First-principles data

Within r²SCAN+U, Ag2Ni2F7 in Fd-3m is found to have a convex hull distance ΔE_hull of 1 meV atom⁻¹, a total density of states (TDOS) at E_F of 0.30 per eV per atom, a γ_bare of 7.8 mJ/(mol K²) and a ρ_calc of 5.66 g/cc.

Mg3Ag2Al4 in C2/m was studied in r2SCAN, where its convex hull distance ΔE_hull equals 120 meV atom⁻¹, its cohesive energy equals 2.80 eV/atom, its total density of states (TDOS) at E_F equals 0.28 per eV per atom, its γ_bare equals 6.03 mJ/(mol K²) and its ρ_calc equals 3.87 g/cc.

Within r²SCAN+rVV10, rhombohedral Bi2Sr3 in R-3 is found to have a convex hull distance ΔE_hull of 0.0 meV atom⁻¹, a cohesive energy of 3.30 eV/atom, a total density of states (TDOS) at E_F of 0.003 per eV per atom, a γ_bare of 0.035 mJ/(mol K²), a ρ_calc of 5.69 g/cc and a SOC-corrected formation energy of -1.096 eV/atom.

Within r2SCAN, La10Si8N3 in P-62m is found to have a convex hull distance ΔE_hull of 0.0 meV atom⁻¹, a cohesive energy of 5.37 eV/atom, a total density of states (TDOS) at E_F of 0.28 per eV per atom, a γ_bare of 14.1 mJ/(mol K²) and a ρ_calc of 5.47 g/cc.

orthorhombic Mo5Ta6W in Immm was studied in r2SCAN, where its convex hull distance ΔE_hull equals 3 meV atom⁻¹, its cohesive energy equals 7.17 eV/atom, its total density of states (TDOS) at E_F equals 0.64 per eV per atom, its γ_bare equals 18.0 mJ/(mol K²), its ρ_calc equals 14.55 g/cc and its SOC-corrected formation energy equals -0.187 eV/atom.

Within r2SCAN, monoclinic Ba3In2Ir in C2/c is found to have a convex hull distance ΔE_hull of 89 meV atom⁻¹, a cohesive energy of 3.41 eV/atom, a total density of states (TDOS) at E_F of 0.73 per eV per atom, a γ_bare of 10.32 mJ/(mol K²), a ρ_calc of 6.13 g/cc and a SOC-corrected formation energy of -0.397 eV/atom.

Within r2SCAN, tetragonal Al2KRbSn2 in P4mm is found to have a convex hull distance ΔE_hull of 33 meV atom⁻¹, a cohesive energy of 2.77 eV/atom, a total density of states (TDOS) at E_F of 0.18 per eV per atom, a γ_bare of 2.46 mJ/(mol K²), a ρ_calc of 3.67 g/cc and a SOC-corrected formation energy of -0.217 eV/atom.

La4SnBiTe2 in P2/m was studied in r²SCAN+rVV10, where its convex hull distance ΔE_hull equals 7 meV atom⁻¹, its cohesive energy equals 5.02 eV/atom, its total density of states (TDOS) at E_F equals 0.31 per eV per atom, its γ_bare equals 5.76 mJ/(mol K²), its ρ_calc equals 6.74 g/cc and its SOC-corrected formation energy equals -1.520 eV/atom.

orthorhombic Ge6MgMn6 in Immm was studied in r2SCAN, where its convex hull distance ΔE_hull equals 59 meV atom⁻¹, its cohesive energy equals 3.54 eV/atom, its total density of states (TDOS) at E_F equals 0.35 per eV per atom, its γ_bare equals 10.8 mJ/(mol K²) and its ρ_calc equals 6.74 g/cc.

Within r2SCAN, Ti6Rh5Cu in Immm is found to have a convex hull distance ΔE_hull of 40 meV atom⁻¹, a cohesive energy of 5.61 eV/atom, a total density of states (TDOS) at E_F of 0.96 per eV per atom, a γ_bare of 27.1 mJ/(mol K²) and a ρ_calc of 8.18 g/cc.

Within r2SCAN, tetragonal Au2NbZn in P4/mmm is found to have a convex hull distance ΔE_hull of 15 meV atom⁻¹, a cohesive energy of 3.88 eV/atom, a total density of states (TDOS) at E_F of 0.63 per eV per atom, a γ_bare of 5.92 mJ/(mol K²), a ρ_calc of 13.89 g/cc and a SOC-corrected formation energy of -0.214 eV/atom.

Within r2SCAN, NiRu2Pt in Pmma is found to have a convex hull distance ΔE_hull of 83 meV atom⁻¹, a cohesive energy of 5.71 eV/atom, a total density of states (TDOS) at E_F of 0.96 per eV per atom, a γ_bare of 9.00 mJ/(mol K²), a ρ_calc of 14.21 g/cc and a SOC-corrected formation energy of 0.018 eV/atom.

Within r2SCAN, Ti2MoB2 in P4/mbm is found to have a convex hull distance ΔE_hull of 21 meV atom⁻¹, a cohesive energy of 6.19 eV/atom, a total density of states (TDOS) at E_F of 0.47 per eV per atom, a γ_bare of 5.60 mJ/(mol K²) and a ρ_calc of 6.19 g/cc.

tetragonal Dy2Re3Si5 in P4/mnc was studied in r2SCAN (remark: 4f levels left out), where its convex hull distance ΔE_hull equals 0.0 meV atom⁻¹, its total density of states (TDOS) at E_F equals 0.36 per eV per atom, its γ_bare equals 8.6 mJ/(mol K²), its ρ_calc equals 10.33 g/cc and its SOC-corrected formation energy equals -0.624 eV/atom.

orthorhombic Fe2Sc6Si in Immm was studied in r2SCAN, where its convex hull distance ΔE_hull equals 98 meV atom⁻¹, its cohesive energy equals 4.44 eV/atom, its total density of states (TDOS) at E_F equals 0.72 per eV per atom, its γ_bare equals 15.21 mJ/(mol K²) and its ρ_calc equals 3.83 g/cc.

orthorhombic AlGaPt2Sr2 in Ibam was studied in r2SCAN, where its convex hull distance ΔE_hull equals 33 meV atom⁻¹, its cohesive energy equals 4.46 eV/atom, its total density of states (TDOS) at E_F equals 0.60 per eV per atom, its γ_bare equals 8.52 mJ/(mol K²), its ρ_calc equals 7.85 g/cc and its SOC-corrected formation energy equals -0.882 eV/atom.

Within r2SCAN, GdMnFeSi2 in I-4m2 is found to have a convex hull distance ΔE_hull of 1 meV atom⁻¹, a cohesive energy of 4.83 eV/atom, a total density of states (TDOS) at E_F of 0.21 per eV per atom, a γ_bare of 2.45 mJ/(mol K²) and a ρ_calc of 6.66 g/cc.

Pd5SnGe in P4/mmm was studied in r2SCAN, where its convex hull distance ΔE_hull equals 0.0 meV atom⁻¹, its cohesive energy equals 4.47 eV/atom, its total density of states (TDOS) at E_F equals 0.16 per eV per atom, its γ_bare equals 2.66 mJ/(mol K²), its ρ_calc equals 10.66 g/cc and its SOC-corrected formation energy equals -0.517 eV/atom.

monoclinic Pt5Rh2 in C2/m was studied in r2SCAN, where its convex hull distance ΔE_hull equals 4 meV atom⁻¹, its cohesive energy equals 5.63 eV/atom, its total density of states (TDOS) at E_F equals 1.24 per eV per atom, its γ_bare equals 20.44 mJ/(mol K²), its ρ_calc equals 18.73 g/cc and its SOC-corrected formation energy equals -0.023 eV/atom.

Within r2SCAN, rhombohedral Ba2Cu6GaSi in R-3m is found to have a convex hull distance ΔE_hull of 57 meV atom⁻¹, a cohesive energy of 3.66 eV/atom, a total density of states (TDOS) at E_F of 0.45 per eV per atom, a γ_bare of 10.6 mJ/(mol K²) and a ρ_calc of 6.46 g/cc.

tetragonal NPtSr in P42/mmc was studied in r2SCAN, where its convex hull distance ΔE_hull equals 0.0 meV atom⁻¹, its cohesive energy equals 4.91 eV/atom, its total density of states (TDOS) at E_F equals 0.29 per eV per atom, its γ_bare equals 2.04 mJ/(mol K²), its ρ_calc equals 8.74 g/cc and its SOC-corrected formation energy equals -0.808 eV/atom.

La2Cu3AlGe4 in P-4m2 was studied in r2SCAN, where its convex hull distance ΔE_hull equals 12 meV atom⁻¹, its cohesive energy equals 4.45 eV/atom, its total density of states (TDOS) at E_F equals 0.17 per eV per atom, its γ_bare equals 3.9 mJ/(mol K²) and its ρ_calc equals 7.02 g/cc.

tetragonal AlLa2Y in P4/mmm was studied in r2SCAN, where its convex hull distance ΔE_hull equals 62 meV atom⁻¹, its cohesive energy equals 4.09 eV/atom, its total density of states (TDOS) at E_F equals 0.98 per eV per atom, its γ_bare equals 9.28 mJ/(mol K²) and its ρ_calc equals 5.49 g/cc.

Sr2Ga3Al4Sn in P-4m2 was studied in r2SCAN, where its convex hull distance ΔE_hull equals 63 meV atom⁻¹, its cohesive energy equals 3.33 eV/atom, its total density of states (TDOS) at E_F equals 0.22 per eV per atom, its γ_bare equals 5.1 mJ/(mol K²), its ρ_calc equals 4.51 g/cc and its SOC-corrected formation energy equals -0.353 eV/atom.

Within r²SCAN+rVV10, monoclinic Bi2GeLa6Te3 in C2/m is found to have a convex hull distance ΔE_hull of 13 meV atom⁻¹, a cohesive energy of 5.07 eV/atom, a total density of states (TDOS) at E_F of 0.38 per eV per atom, a γ_bare of 10.8 mJ/(mol K²), a ρ_calc of 6.90 g/cc and a SOC-corrected formation energy of -1.564 eV/atom.

Within r2SCAN, Ta3W2Pd in P4/mmm is found to have a convex hull distance ΔE_hull of 80 meV atom⁻¹, a cohesive energy of 7.43 eV/atom, a total density of states (TDOS) at E_F of 0.85 per eV per atom, a γ_bare of 12.00 mJ/(mol K²), a ρ_calc of 16.77 g/cc and a SOC-corrected formation energy of -0.115 eV/atom.

Within r2SCAN, hexagonal Pt3Tl2 in P63/mmc is found to have a convex hull distance ΔE_hull of 0.0 meV atom⁻¹, a cohesive energy of 4.40 eV/atom, a total density of states (TDOS) at E_F of 0.10 per eV per atom, a γ_bare of 1.20 mJ/(mol K²), a ρ_calc of 16.8 g/cc and a SOC-corrected formation energy of -0.119 eV/atom. Experimentally, it has a Sommerfeld coefficient of 0.52 mJ/(mol K²) (from the low-temperature heat capacity, on a single crystal).

MgPd7As2 in I4/mmm was studied in r2SCAN, where its convex hull distance ΔE_hull equals 13 meV atom⁻¹, its cohesive energy equals 4.08 eV/atom, its total density of states (TDOS) at E_F equals 0.30 per eV per atom, its γ_bare equals 7.2 mJ/(mol K²) and its ρ_calc equals 9.49 g/cc.

Within r2SCAN, orthorhombic Al5Rh3 in Cmmm is found to have a convex hull distance ΔE_hull of 106 meV atom⁻¹, a cohesive energy of 5.13 eV/atom, a total density of states (TDOS) at E_F of 0.35 per eV per atom, a γ_bare of 6.56 mJ/(mol K²) and a ρ_calc of 6.64 g/cc.

orthorhombic BiLa4SSe2 in Imma was studied in r²SCAN+rVV10, where its convex hull distance ΔE_hull equals 54 meV atom⁻¹, its cohesive energy equals 5.52 eV/atom, its total density of states (TDOS) at E_F equals 0.51 per eV per atom, its γ_bare equals 9.68 mJ/(mol K²), its ρ_calc equals 6.72 g/cc and its SOC-corrected formation energy equals -2.024 eV/atom.

tetragonal Cu8Ir in I4/mmm was studied in r2SCAN, where its convex hull distance ΔE_hull equals 43 meV atom⁻¹, its cohesive energy equals 4.21 eV/atom, its total density of states (TDOS) at E_F equals 0.41 per eV per atom, its γ_bare equals 8.73 mJ/(mol K²), its ρ_calc equals 10.93 g/cc and its SOC-corrected formation energy equals 0.043 eV/atom.

Within r2SCAN, orthorhombic AlBaSr in Cmcm is found to have a convex hull distance ΔE_hull of 57 meV atom⁻¹, a cohesive energy of 2.60 eV/atom, a total density of states (TDOS) at E_F of 0.94 per eV per atom, a γ_bare of 6.66 mJ/(mol K²) and a ρ_calc of 3.12 g/cc.